DFT results

[DFT-r2SCAN] Ca3PI3 (Pmm2, no. 25): E_form = -1.67 eV/atom
[the study of doping limits (r²SCAN+rVV10, against HSE06's band edges)] TlIn2GaTe4 (I222, no. 23): E_CBM − E_pin for n-type doping = 0.11 eV
[DFT-r2SCAN] YFeRu (Imma): abs(CQ) for Ru = 71.1 MHz, highest NQR transition frequency for Ru = 21.3 MHz
[HSE06 with spin–orbit coupling] BaTaO2N (P4/mmm): Seebeck tensor component Saa at 900 K without doping = -486 uV/K, intrinsic Seebeck coefficient along the c axis at 900 K = 158 uV/K
[DFT-HSE06] BaTeO4 (P2_1/c, no. 14): calculated bandgap = 4.23 eV
[DFT-r2SCAN] LaIrGaN (P4/nmm): ρλ along the worst axis = 42.9 ×10⁻¹⁶ Ω m²
[v2-sregTM] Te2As2S, atomically thin sheet: valence band maximum below the vacuum level = 4.95 eV
[DFT-r2SCAN] TaB (Cmcm): cell volume per atom = 11.3 Å^3/atom; vs measured: volume 11.21 Å³/atom (diffraction)
[DFT-HSE06] K2TeSe4 (C2/m, no. 12): calculated bandgap = 1.47 eV
[DFT-r2SCAN] CaZn2GaSi (I-4m2), (100) surface, 6.0 Å film: surface energy γ = 0.93 J/m2
[r²SCAN+rVV10] CsRbHCl (R3m, no. 160): in-plane (ab) electron effective mass = 0.52 m_e, electron effective mass along [001] = 0.57 m_e
[DFT-PBEsol] Pb4CdTe2Se3 (Cm) (remark: doubtful: the cell and its end members may not have kept one structure): ΔH_mix relative to Pb4CdTe5 (I4/m) and Pb4CdSe5 (I4/m) = 17.43 meV per atom
[MVS] Rb2Na2Au2SbP (Pm, no. 6): median optical excitation energy = 3.708 eV
[DFT-PBEsol] pyrite-type SiN2, ε = +1.5% along [110], all other strain components zero (remark: without LO-TO splitting): highest optical phonon frequency at Γ = 1014 cm^-1
[r²SCAN+U] FeGaO3 (R-3, no. 148): E_form = -1.90 eV/atom
[r²SCAN shifted to the HSE06 gap] SrZn2F6 (P-31m, no. 162): direct optical absorption onset E_onset at 1 μm⁻¹ = 7.95 eV, calculated absorption onset relative to the band gap = 0.82 eV, direct optical absorption onset E_onset at 10 μm⁻¹ = 8.93 eV, α at 589 nm (direct transitions only) = 0.00 per μm, photovoltaic efficiency limit of a 0.5 μm film from direct optical transitions = 0.0 %